monoclinic HfO2 [P21/c], In on Hf's site next to Y on Hf's site by HSE06 (remark: the host may rearrange around In_Hf–Y_Hf(0)) -> (0/-2) transition level above the valence band 1.17 eV, (0/-2) transition level below the conduction band 4.51 eV
P2/c InNbO4 (110)/Fm-3m GeTe (110) heterojunction by r²SCAN+rVV10 with HSE06 band edges -> band offset VBM(InNbO4) − VBM(GeTe) -3.95 eV, band offset CBM(InNbO4) − CBM(GeTe) 0.639 eV
Tutton salt Rb2Cu(SO4)2·6H2O by r²SCAN+U -> number of 4p electrons per rubidium atom in filled states 6.0, centroid of the occupied Rb 4p PDOS (E_VBM = 0) -8.44 eV, number of 3d electrons per copper atom in filled states 9.2, centroid of the occupied Cu 3d PDOS (E_VBM = 0) -3.01 eV, number of 1s electrons per hydrogen atom in filled states 0.4, centroid of the occupied H 1s PDOS (E_VBM = 0) -7.17 eV
Na2LaO6I [R-3], -1% biaxial strain in the (11-20) plane by PBEsol -> lowest zone-center optical phonon frequency (negative if imaginary) 105.0 cm^-1, mean electronic dielectric constant ε∞ 3.731, n∞ (orientational average) 1.932
Gd3Pd3CdSn2 [Amm2] by BEEF-vdW -> total magnetic moment per atom 2.38 μB per atom
cubic diamond (C), Si–Sn complex (Si_{C}–Sn_{C}) by HSE06 (remark: Si_C–Sn_C(-2) may not be converged; shallow levels aren't counted) -> minimum stable charge -2 e
perovskite NaSbO3 [Pnma] by HSE06 -> computed band-gap energy 3.02 eV [measured: NaSbO3 (ilmenite, R-3): band gap = 3.6 eV]
Ni2PtCu2Zn2 [C2/m, monoclinic] by r2SCAN -> number of 3d electrons per nickel atom in filled states 9.0, barycentre of the filled part of the Ni 3d band referenced to the Fermi energy -1.53 eV, number of 5d electrons per platinum atom in filled states 9.2, barycentre of the filled part of the Pt 5d band referenced to the Fermi energy -3.73 eV, number of 3d electrons per copper atom in filled states 9.8, barycentre of the filled part of the Cu 3d band referenced to the Fermi energy -3.15 eV
crystalline TiVN2/Al2O3, interfacial oxygen 7 nm⁻² by r²SCAN with HSE06 band edges (remark: a learned potential made the glass; doubtful) -> p-type Schottky barrier height 2.623 eV
Ba(NO3)Cl [Pnma] by r2SCAN -> modulus of rigidity 16.1 GPa, elastic modulus (E) 42.1 GPa, Poisson's ratio 0.31, ρ 3.94 g/cc, incompressibility K 35.3 GPa, elastic anisotropy index Aᵁ 0.46 [measured: density = 4.64 g/cm³ (X-ray density, X-ray diffraction)]
amorphous O0.6Y0.4, interstitial Ag (Ag_{i}), mean value for the sites sampled by HSE06 (remark: this method failed its lab check; a learned potential made the glass) -> defect U_eff, charge state +2 0.26 eV, defect U_eff, charge state +1 2.80 eV, defect U_eff, charge state 0 -0.45 eV
Li3ZrCl7 [Cm, monoclinic] by r²SCAN+rVV10 -> DOS effective mass md* of the conduction band 5.1 m_0, effective density of states for electrons at T = 300 K 2.9e+20 cm^-3, spacing of the two lowest CBs 0.00 eV, mh* 4.0 m_0, hole density-of-states effective mass 7.8 m_0, effective density of states in the valence band at 300 K 5.5e+20 cm^-3
CaMg6Cu6 [P6/mmm, hexagonal], neutral Mg-site vacancy (V_{Mg}) (12-fold site), 39-atom supercell, elemental reference states by MACE-MPA-0 (machine-learned potential) -> formation enthalpy 0.26 eV
EuTc2O8 [P-3m1, trigonal] by r²SCAN+rVV10 -> Re(ε) at 633 nm 4.8, ε2 at 633 nm 0.09
RbVO2(IO3)2 [P-1, triclinic], p-type carriers by r²SCAN + SOC (remark: The holes are so heavy that they may hop rather than move in bands, which the calculation assumes) -> thermoelectric power at 600 K and a carrier density of 1e+18 cm⁻³ 766 uV/K, thermoelectric power at 600 K and a carrier density of 1e+19 cm⁻³ 568 uV/K, thermoelectric power at 600 K and a carrier density of 1e+20 cm⁻³ 369 uV/K, thermoelectric power at 600 K and a carrier density of 1e+21 cm⁻³ 169 uV/K
perovskite YGaO3 [Pnma, orthorhombic], O-site vacancy (V_{O}), Wyckoff position 8d at (0.2, 0.55, 0.7), chemical potential limit that minimizes the defect formation energy by r²SCAN with HSE06 band edges (remark: further charges may be stable) -> formation energy in the +2 charge state with the Fermi level at the valence band maximum -4.82 eV, formation energy in the +1 charge state with the Fermi level at the valence band maximum -1.38 eV, formation energy in the 0 charge state with the Fermi level at the valence band maximum 2.25 eV, formation energy in the -1 charge state with the Fermi level at the valence band maximum 7.65 eV, formation energy in the -2 charge state with the Fermi level at the valence band maximum 12.96 eV
Cu6GeMoS8 [P63mc, hexagonal] by r2SCAN -> maximum phonon frequency 443 cm^-1, phonon band centre 216 cm^-1, Debye temperature ΘD based on the mean phonon frequency ⟨ω⟩ 415 K, largest phonon band gap 51 cm^-1, vibrational zero-point energy 40.2 meV atom⁻¹, constant-volume specific heat capacity at 298 K 0.444 J/g·K
LaMg2Ge2 [I4/mmm, tetragonal] by r2SCAN -> bulk modulus B0 64 GPa
Fe8Ni [I4/mmm] by r²SCAN + SOC -> spin-only magnetisation 2.49 T
Ba2BN2Cl [I4132, cubic] by r2SCAN -> modulus of rigidity 15.0 GPa, elastic modulus (E) 41.0 GPa, Poisson's ratio 0.36, ρ 4.34 g/cc, incompressibility K 50.3 GPa, elastic anisotropy index Aᵁ 0.28 [measured: Ba2BN2Cl (cubic): density = 4.44 g/cm³ (173 K, calculated from X-ray cell)]
ZrCu4 [I4/m, tetragonal] by r2SCAN -> number of 4d electrons per zirconium atom in filled states 3.5, barycentre of the filled part of the Zr 4d band referenced to the Fermi energy -2.83 eV, number of 3d electrons per copper atom in filled states 9.7, barycentre of the filled part of the Cu 3d band referenced to the Fermi energy -3.49 eV
Sn3O4 [P21/c, monoclinic] by r²SCAN + SOC -> r2SCAN-calculated gap including spin-orbit effects 2.11 eV [measured: Sn3O4 (P21/c): band gap = 2.46 eV (powder, nanostructure, UV-vis diffuse reflectance)]
Fd-3m ZrMo2(111) on Pbcn W2C(010) by r²SCAN+rVV10 -> ideal work of separation 5.44 J/m2, shortest nearest-neighbor distance across the interface 2.13 angstrom, work function of ZrMo2 minus that of W2C 0.05 eV
V2Fe [P-3m1, trigonal] by RPA@r²SCAN (remark: doubtful: it includes the strain energy of another functional's geometry) -> E_f -0.03 eV atom⁻¹
La6AlBi [P4/mmm, tetragonal] by r2SCAN -> second-order elastic constant C11 57.3 GPa, second-order elastic constant C12 35.2 GPa, second-order elastic constant C13 31.5 GPa, second-order elastic constant C33 61.8 GPa, second-order elastic constant C44 28.2 GPa, second-order elastic constant C66 27.3 GPa
Sc2MgPt4Zn [R-3m, rhombohedral] by r2SCAN -> nearest-neighbour Sc–Pt distance 2.73 angstrom, nearest-neighbour Pt–Zn distance 2.75 angstrom, nearest-neighbour Mg–Pt distance 2.77 angstrom
Sr4CrRuO8 [Cmmm, orthorhombic] by r²SCAN+U -> electron effective mass along the c axis 1.8 m_0, effective mass of electrons along the crystallographic a axis 1.9 m_0, electron effective mass me* along the b direction 10 m_0
AgCrSnSe3 [Cmcm, orthorhombic] by r2SCAN -> computed band-gap energy 0.59 eV
Ca2Rh3ZnGa4 [P-4m2, tetragonal] by r2SCAN -> second-order elastic constant C11 116 GPa, second-order elastic constant C12 76.6 GPa, second-order elastic constant C13 102 GPa, second-order elastic constant C33 133 GPa, second-order elastic constant C44 32.1 GPa, second-order elastic constant C66 24.8 GPa
La3Zn3Ge2SbO14 [P3] by r2SCAN -> cell volume per atom 13.7 Å3/atom [measured: La3Zn3Ge2SbO14 (C2): volume = 13.53 Å³/atom (diffraction)]
C10H5FO3 [P-1, triclinic] by r²SCAN+rVV10 -> modulus of rigidity 7.2 GPa, elastic modulus (E) 18.9 GPa, Poisson's ratio 0.30, ρ 1.74 g/cc, incompressibility K 14.2 GPa, elastic anisotropy index Aᵁ 7.8
Hf4Al2SiGe3 [Cm, monoclinic] by PET-OMAD-S (machine-learned potential) -> E_f -0.60 eV atom⁻¹